Calculations on KLuS2 [R-3m] with r2SCAN meta-GGA yield a vibrational entropy (50 K) of 13.6 J/(mol K), a vibrational entropy (100 K) of 44.0 J/(mol K), a vibrational entropy (200 K) of 96.4 J/(mol K), a vibrational entropy (298 K) of 132.4 J/(mol K), a vibrational entropy (600 K) of 199.6 J/(mol K) and a vibrational entropy (1000 K) of 250.0 J/(mol K). With r2SCAN meta-GGA, we obtain for HfMoN2 [Pnma] an energy above hull of 15 meV/atom, a cohesive energy of 6.65 eV/atom, a states at Fermi level of 0.25 per eV per atom, an unenhanced Sommerfeld coefficient of 2.40 mJ/(mol K²), a density of 11.59 g/cm³ and a formation energy with spin-orbit coupling of -1.255 eV/atom. Calculations on Zr2TiPt4Si4 [Immm, #71] (+2.4% uniaxial strain along [010], other dimensions held) with PBEsol+DMFT yield an electronic heat capacity coefficient γ of 6.03 mJ/(mol K²). With PBEsol+DMFT, we obtain for NiAl (nickel monoaluminide) [Imma, #74] an electronic heat capacity coefficient γ of 1.276 mJ/(mol K²). With r2SCAN meta-GGA, we obtain for BaPdCu [P-6m2, #187] an energy above hull of 65 meV/atom, a cohesive energy of 3.67 eV/atom, a states at Fermi level of 0.36 per eV per atom, an unenhanced Sommerfeld coefficient of 2.55 mJ/(mol K²) and a density of 6.79 g/cm³. With r2SCAN+rVV10, we obtain for TlYTe2 [R-3m, #166] a vibrational entropy (50 K) of 43.6 J/(mol K), a vibrational entropy (100 K) of 95.2 J/(mol K), a vibrational entropy (200 K) of 158.4 J/(mol K), a vibrational entropy (298 K) of 197.2 J/(mol K), a vibrational entropy (600 K) of 266.4 J/(mol K) and a vibrational entropy (1000 K) of 317.2 J/(mol K). With r2SCAN+rVV10, we obtain for CsK2Ag2Cl7 [I4/mmm] an energy above hull of 11 meV/atom, a cohesive energy of 3.02 eV/atom, a states at Fermi level of 0.19 per eV per atom, an unenhanced Sommerfeld coefficient of 5.3 mJ/(mol K²) and a density of 3.43 g/cm³. Calculations on Ca2W2N5 [C2/m, #12] with r2SCAN meta-GGA yield an energy above hull of 66 meV/atom, a cohesive energy of 5.83 eV/atom, a states at Fermi level of 0.15 per eV per atom, an unenhanced Sommerfeld coefficient of 3.24 mJ/(mol K²), a density of 6.58 g/cm³ and a formation energy with spin-orbit coupling of -0.924 eV/atom. Calculations on soda niter (NaNO3) with r2SCAN meta-GGA yield an isochoric heat capacity (50 K) of 23.0 J/(mol K), an isochoric heat capacity (100 K) of 49.5 J/(mol K), an isochoric heat capacity (200 K) of 70.0 J/(mol K), an isochoric heat capacity (298 K) of 82.0 J/(mol K), an isochoric heat capacity (600 K) of 104.5 J/(mol K) and an isochoric heat capacity (1000 K) of 115.5 J/(mol K). Experimentally, it has a heat capacity of 92.88 J/(mol K) (298 K). Calculations on MgMnP4O12 [C2/c] with r2SCAN+U yield a vibrational entropy (50 K) of 18 J/(mol K), a vibrational entropy (100 K) of 67 J/(mol K), a vibrational entropy (200 K) of 180 J/(mol K), a vibrational entropy (298 K) of 279 J/(mol K), a vibrational entropy (600 K) of 515 J/(mol K) and a vibrational entropy (1000 K) of 720 J/(mol K). With a learned potential, harmonic, on a structure that the potential relaxed and DFT didn't, we obtain for Ba5SbI4 [I4/m] a ratio of the lowest phonon gap's upper edge to its lower (1 if there is no gap) by a learned potential of 1, a zero-point energy by a learned potential of 14.6 meV per atom and a vibrational entropy at 298 K by a learned potential of 519 J/(mol K). With r2SCAN meta-GGA, we obtain for GaRh3O6 [P2/m, #10] an energy above hull of 87 meV/atom, a cohesive energy of 4.73 eV/atom, a states at Fermi level of 0.20 per eV per atom, an unenhanced Sommerfeld coefficient of 4.6 mJ/(mol K²) and a density of 7.30 g/cm³. With r2SCAN+rVV10, we obtain for Ag4SbTe2 [C2, #5] an energy above hull of 115 meV/atom, a cohesive energy of 2.88 eV/atom, a states at Fermi level of 0.28 per eV per atom, an unenhanced Sommerfeld coefficient of 4.55 mJ/(mol K²), a density of 7.94 g/cm³ and a formation energy with spin-orbit coupling of 0.048 eV/atom. Calculations on BaZnAsF [P4/nmm, #129] with r2SCAN meta-GGA yield an isochoric heat capacity (50 K) of 34.8 J/(mol K), an isochoric heat capacity (100 K) of 68.4 J/(mol K), an isochoric heat capacity (200 K) of 89.6 J/(mol K), an isochoric heat capacity (298 K) of 94.8 J/(mol K), an isochoric heat capacity (600 K) of 98.4 J/(mol K) and an isochoric heat capacity (1000 K) of 99.2 J/(mol K). With r2SCAN meta-GGA, we obtain for YZr2F11 [Ibam, #72] a vibrational entropy (50 K) of 27 J/(mol K), a vibrational entropy (100 K) of 92 J/(mol K), a vibrational entropy (200 K) of 228 J/(mol K), a vibrational entropy (298 K) of 337 J/(mol K), a vibrational entropy (600 K) of 559 J/(mol K) and a vibrational entropy (1000 K) of 732 J/(mol K). With PET-OMAD-S (machine-learned potential), we obtain for wurtzite beryllium monosulfide (BeS) [P63mc, #186] a mean linear thermal expansion coefficient at 300 K of 5.158 10⁻⁶/K, a mean Grüneisen parameter at 300 K of 0.677, a heat capacity at constant pressure at 300 K of 36.26 J/(mol K) and an entropy at 298.15 K of 30.68 J/(mol K). Experimentally, BeS (F-43m) has a heat capacity of 34 J/(mol K) (298 K). Experimentally, BeS (cubic, F-43m) has a standard entropy of 34 J/(mol K). With PBEsol+DMFT, we obtain for BaCo2Cu [Cm, #8] an electronic heat capacity coefficient γ of 65.96 mJ/(mol K²). Calculations on MgTiZn [P4/nmm] with PBEsol+DMFT yield an electronic heat capacity coefficient γ of 5.454 mJ/(mol K²). With r2SCAN+rVV10, we obtain for a-In–Sb–Se (13 at.% In, 55 at.% Sb and 32 at.% Se) (remark: a learned potential made the glass) a vibrational entropy at 300 K of 5.57 k_B per atom and a zero-point energy of 19.9 meV/atom. Calculations on La3Ag2Al [P4/mmm, #123] with r2SCAN meta-GGA yield an energy above hull of 26 meV/atom, a cohesive energy of 3.83 eV/atom, a states at Fermi level of 0.86 per eV per atom, an unenhanced Sommerfeld coefficient of 12.18 mJ/(mol K²) and a density of 6.58 g/cm³. With PET-OMAD-S (machine-learned potential), we obtain for HfRuSi [Pnma] a lowest optical phonon at the zone centre (negative if imaginary) of 88.33 cm⁻¹, a mean linear thermal expansion coefficient at 300 K of 8.056 10⁻⁶/K, a mean Grüneisen parameter at 300 K of 1.857, a heat capacity at constant pressure at 300 K of 68.58 J/(mol K) and an entropy at 298.15 K of 89.31 J/(mol K). Calculations on In3Ga9Sn2 [Immm] with r2SCAN meta-GGA yield an energy above hull of 114 meV/atom, a cohesive energy of 2.69 eV/atom, a states at Fermi level of 0.37 per eV per atom, an unenhanced Sommerfeld coefficient of 12.0 mJ/(mol K²), a density of 6.60 g/cm³ and a formation energy with spin-orbit coupling of 0.116 eV/atom. With r2SCAN meta-GGA, we obtain for Fe–B–C amorphous alloy (71 at.% Fe, 22 at.% B and 7 at.% C) (remark: a learned potential made the glass) a vibrational entropy at 300 K of 2.81 k_B per atom and a zero-point energy of 53.8 meV/atom. Calculations on NaCrSe2 [R-3m] with r2SCAN meta-GGA yield a vibrational entropy (50 K) of 10.8 J/(mol K), a vibrational entropy (100 K) of 41.6 J/(mol K), a vibrational entropy (200 K) of 95.2 J/(mol K), a vibrational entropy (298 K) of 131.6 J/(mol K), a vibrational entropy (600 K) of 199.2 J/(mol K) and a vibrational entropy (1000 K) of 250.0 J/(mol K). Calculations on Co2Al2SiGe [Imma] with PBEsol+DMFT yield an electronic heat capacity coefficient γ of 10.866 mJ/(mol K²). Calculations on a-AlBaOx (Al:Ba = 79:21) with r2SCAN+rVV10 (remark: a learned potential made the glass) yield a vibrational entropy at 300 K of 2.07 k_B per atom and a zero-point energy of 82.3 meV/atom. With r2SCAN meta-GGA, we obtain for LiEuH3 [Pm-3m, #221] a vibrational entropy (50 K) of 9.5 J/(mol K), a vibrational entropy (100 K) of 24.0 J/(mol K), a vibrational entropy (200 K) of 49.0 J/(mol K), a vibrational entropy (298 K) of 72.5 J/(mol K), a vibrational entropy (600 K) of 132.5 J/(mol K) and a vibrational entropy (1000 K) of 188.5 J/(mol K). With r2SCAN, harmonic, we obtain for L12 TiAl3 [Pm-3m] a ratio of the lowest phonon gap's upper edge to its lower (1 if there is no gap) by r2SCAN of 1, a zero-point energy by r2SCAN of 48.4 meV per atom and a vibrational entropy at 298 K by r2SCAN of 87.6 J/(mol K). Experimentally, TiAl3 (I4/mmm) has a standard entropy of 92.4 J/(mol K) (powder, 298.15 K, adiabatic calorimetry). With r2SCAN meta-GGA, we obtain for HfAu9 [C2/m, #12] an energy above hull of 19 meV/atom, a cohesive energy of 3.91 eV/atom, a states at Fermi level of 0.34 per eV per atom, an unenhanced Sommerfeld coefficient of 7.9 mJ/(mol K²), a density of 18.25 g/cm³ and a formation energy with spin-orbit coupling of -0.206 eV/atom. Calculations on Cd3ZnO4 [Pmn21] with r2SCAN meta-GGA yield a vibrational entropy (50 K) of 31.2 J/(mol K), a vibrational entropy (100 K) of 78.4 J/(mol K), a vibrational entropy (200 K) of 157.6 J/(mol K), a vibrational entropy (298 K) of 220.0 J/(mol K), a vibrational entropy (600 K) of 346.4 J/(mol K) and a vibrational entropy (1000 K) of 445.6 J/(mol K). Calculations on Rb3Mn2S4 [C2/c, #15] with r2SCAN+rVV10 yield an energy above hull of 32 meV/atom, a cohesive energy of 3.66 eV/atom, a states at Fermi level of 0.37 per eV per atom, an unenhanced Sommerfeld coefficient of 7.83 mJ/(mol K²) and a density of 3.29 g/cm³. Calculations on cubic dimagnesium germanide (Mg2Ge) with r2SCAN meta-GGA yield a lowest optical phonon at the zone centre (negative if imaginary) of 221.6 cm⁻¹, a mean linear thermal expansion coefficient at 300 K of 14.30 10⁻⁶/K, a mean Grüneisen parameter at 300 K of 1.362, a heat capacity at constant pressure at 300 K of 70.20 J/(mol K) and an entropy at 298.15 K of 86.07 J/(mol K). In the lab, it shows a linear thermal expansion coefficient of 15 10⁻⁶/K (300 K, quoted from Chung et al.), a Grüneisen parameter of 1.46 (polycrystal, 295 K, macroscopic value from thermal expansion and calorimetry), a heat capacity of 69.62 J/(mol K) (300 K) and a standard entropy of 20.67 cal/(mol K) (298 K).